First-principles data

[PET-OMAD-S (machine-learned potential)] wurtzite CdTe, P = 4 GPa: volume = 31.6 Å^3/atom; vs expt.: CdTe (F-43m) at ambient pressure: volume 34.01 Å³/atom (diffraction)
[DFT (r2SCAN)] lanthanum gallium nitride La7Ga3N2 (Cmmm, no. 65): volume = 26.2 Å^3/atom
[HSEsol] stannite Cu2ZnSiTe4: volume = 26.0 Å^3/atom
[r2SCAN+rVV10] Bi2 Mo1 O9 Ti1 Zn1 (C2, no. 5): volume = 12.8 Å^3/atom
[DFT (r2SCAN)] In3Ga11 intermetallic (Immm, no. 71): volume = 20.1 Å^3/atom
[hybrid DFT (HSE06)] rubidium mercury gallium telluride RbHg2GaTe4 (I222, no. 23): volume = 38.9 Å^3/atom
[SevenNet-0 (machine-learned potential)] Al1 Cu2 N2 Sc1 Sr2 (Imma, no. 74) (remark: doubtful: it relaxed to a cell whose proportions differ from the given one's by over 8%): volume = 19.2 Å^3/atom
[DFT (r2SCAN)] Ca3Lu4O9 (R3): volume = 14.4 Å^3/atom
[DFT (r2SCAN)] Y6Mg5Al intermetallic (Cmmm, no. 65): volume = 26.9 Å^3/atom
[DFT (r2SCAN)] Ca4 Ge1 N8 Sn3 (R-3m, no. 166): volume = 12.6 Å^3/atom
[DFT (PBEsol)] B3 C1 Pt8 (P4/mmm, no. 123): volume = 12.7 Å^3/atom
[MACE-MPA-0 (machine-learned potential)] ordered Sc0.5In0.5N (P3m1, no. 156): volume = 15.1 Å^3/atom
[r2SCAN+U] thallium magnesium neptunium oxide Tl2MgNp3O12 (P-1, no. 2): volume = 17.7 Å^3/atom
[DFT (r2SCAN)] C1 Ca1 O3 (P321, no. 150): volume = 12.3 Å^3/atom; vs expt.: C1 Ca1 O3 (R-3c): volume 12.22 Å³/atom (diffraction)
[DFT (r2SCAN)] CoNi2InSb (P3m1): volume = 15.3 Å^3/atom
[r2SCAN+rVV10] Ra3ThS7 (Imm2): volume = 29.8 Å^3/atom